Calculated properties

With r²SCAN, we obtain for hexagonal VSi$_2$ a shear modulus of 163 GPa, a Young's modulus of 379 GPa, a Poisson ratio of 0.16, a density of 4.75 g/cm³, a hydrostatic bulk modulus of 187 GPa and a universal anisotropy index of 0.06. In experiments on it, the shear modulus is 142 GPa, the Young's modulus is 342.6 GPa (single crystal, Hill average of measured single-crystal elastic constants), the Poisson's ratio is 0.167, the density is 4.71 g/cm³ (CrSi2 type, X-ray) and the bulk modulus is 167.2 GPa (single crystal, Hill average of measured single-crystal elastic constants).
With r²SCAN, we obtain for GaCuRh$_2$ (space group Fm$\bar{3}$m, no. 225) a shear modulus of 83.9 GPa, a Young's modulus of 223 GPa, a Poisson ratio of 0.33, a density of 10.8 g/cm³, a hydrostatic bulk modulus of 216 GPa and a universal anisotropy index of 1.1.